| crystal | space group | system | measured | theory | computed E_g [eV] |
|---|---|---|---|---|---|
| orthorhombic lithium manganese silicate | Pmn2_1 | - | - | HSE06 | 4.90 |
| hexagonal Sc3AuC2 | P6_3/mmc | - | - | HSE06 | 0.24 |
| triclinic C9H14ClNO4 | P-1 | - | - | HSE06 | 5.44 |
| C9H8N12O8 | P-1 | - | - | r2SCAN+rVV10 | 2.02 |
| tetragonal Ta3Mg | P4/mmm | lattice parameters set to Ta3In values | - | PBEsol | 0.00 |
| triclinic NiV3(PO4)6 | P1 | - | - | HSE06 | 1.89 |
| hexagonal gallium arsenide | P6_3/mmc | lattice parameters set to AlAs values | unstrained GaAs (cubic, F-43m): band gap = 1.42 eV (direct) | optB88-vdW | 0.00 |
| Ta8CuRuRh2 | I4/mmm | on the lattice of Zr8CuRuRh2 | - | SOGGA11 | 0.00 |
| monoclinic Sr2CdTeO6 | C2/m | (010) facet, 11.5 Å thick | bulk Sr2CdTeO6 (P21/c): band gap = 3.8 eV (powder, diffuse reflectance) | HSE06 | 2.96 |
| FeSn | C2/m | - | FeSn (P6/mmm): band gap = 0 eV (metallic, no gap) | HSE06 | 0.00 |
| Co5Se8 | F-43m | - | - | HSE06 | 0.00 |
| hexagonal AuNi4In | P-6m2 | - | - | r²SCAN | 0.00 |
| triclinic Mg2Ga2(CN2)5 | P-1 | - | - | r2SCANh | 3.11 |
| tetragonal Rb3MgCl5 | I4/mcm | - | - | HSE06 | 5.86 |
| rhombohedral PbGe3 | R3m | lattice parameters set to SnGe3 values | - | HSE06 | 0.00 |
| Al2MoO6 | P42/mnm | - | - | PBEsol | 0.85 |
| tetragonal ZrCdMg2 | P4/mmm | - | - | HSE06 | 0.00 |
| cubic BaSrIrNiO6 | F-43m | - | - | HSE06 | 1.72 |
| LiBeP | P63/mmc | - | - | PBEsol | 0.00 |
| monoclinic CsRbGeSe2S | C2/m | - | - | HSE06 | 2.62 |
| tetragonal NbVO4 | I4_1md | - | - | GW (G0W0@r2SCAN) | 0.93 |
| monoclinic tin(IV) fluoride | C2/c | - | - | mTASK | 5.57 |
| tetragonal FePt2Ni | P4/mmm | +0.5% (001) biaxial strain | - | PBEsol | 0.00 |
| triclinic Li2PbNpBr8 | P-1 | - | - | HSE06 | 2.36 |
| Mn4Si7 | P-4c2 | - | band gap = 0.6 eV (from intrinsic conduction above 500 C, compositions MnSi1.73 to MnSi1.75) | r2SCAN+rVV10 | 1.03 |
| tetragonal UNpSbN2 | I4mm | - | - | r²SCAN | 0.00 |
| triclinic Rb3GaF6 | P-1 | - | - | HSE06 | 8.17 |
| tetragonal Rb2TeCl4Br2 | I4/mmm | uniaxial ε_[110] = +1.6%, ε_⊥ = 0 | - | HSE06 | 3.01 |
| orthorhombic PbZn3Se3Te | Pmm2 | lattice parameters set to PbCd3Se3Te values | - | HSE06 | 1.84 |
| GdPdSn | P-62m | - | - | PBEsol | 0.00 |
| tetragonal MgCu2GeTe4 | I-42m | +1.5% (001) biaxial strain | - | r2SCAN+D3(BJ) | 0.31 |
| tetragonal CuZn2AlSe4 | I-42m | - | - | HSE06 | 2.24 |